Simulation summary

According to r2SCAN meta-GGA, KCr$_{2}$OsO$_{6}$ in No. 20 (remark: the magnetic order is undecided) has a largest atomic magnetic moment of 2.37 μB, a magnetization of 0.24 T and an energy gain of the FM state over the most stable alternative spin configuration of -76 meV per magnetic atom.
At the r2SCAN meta-GGA level, CoNiBeSi in F-43m shows a largest atomic magnetic moment of 0.98 μB, a magnetization of 0.37 T, a modulus of the electron spin polarization P(E$_{F}$) of 44 % and an energy gain of the FM state over the most stable alternative spin configuration of 68 meV per magnetic atom.
At the r2SCAN+U level, K$_{2}$MnTeO$_{6}$ in No. 187 shows a largest atomic magnetic moment of 2.62 μB, a magnetization of 0.00 T and an energy gain of the FM state over the most stable alternative spin configuration of -35 meV per magnetic atom.
According to r2SCAN+U, RbCuCrF$_{6}$ in No. 5 has a largest atomic magnetic moment of 2.38 μB, a magnetization of 0.00 T and an energy gain of the FM state over the most stable alternative spin configuration of -13 meV per magnetic atom.
According to r2SCAN meta-GGA, CoZnGe2 in P42/mnm has a largest atomic magnetic moment of 0.92 μB, a magnetization of 0.18 T, a modulus of the electron spin polarization P(E$_{F}$) of 32 % and an energy gain of the FM state over the most stable alternative spin configuration of 37 meV per magnetic atom.
According to PBE+U, FeVO$_{4}$ in No. 82 has a largest atomic magnetic moment of 3.68 μB, a magnetization of 0.00 T and an energy gain of the FM state over the most stable alternative spin configuration of -25 meV per magnetic atom. Measurements on FeVO4 (P-1) find an ordered moment of 4.51 μB (for Fe, the largest of three sites, along the ellipse's major axis, at 2 K, by neutron diffraction).
At the r2SCAN+U level, Ba$_{3}$Co$_{2}$O$_{6}$(O$_{2}$) in No. 10 shows a largest atomic magnetic moment of 0.94 μB, a magnetization of 0.00 T and an energy gain of the FM state over the most stable alternative spin configuration of -5.6 meV per magnetic atom.
According to r2SCAN meta-GGA, V5C2N3 in I4/mmm has a largest atomic magnetic moment of 1.05 μB, a magnetization of 0.00 T and a modulus of the electron spin polarization P(E$_{F}$) of 0.0 %.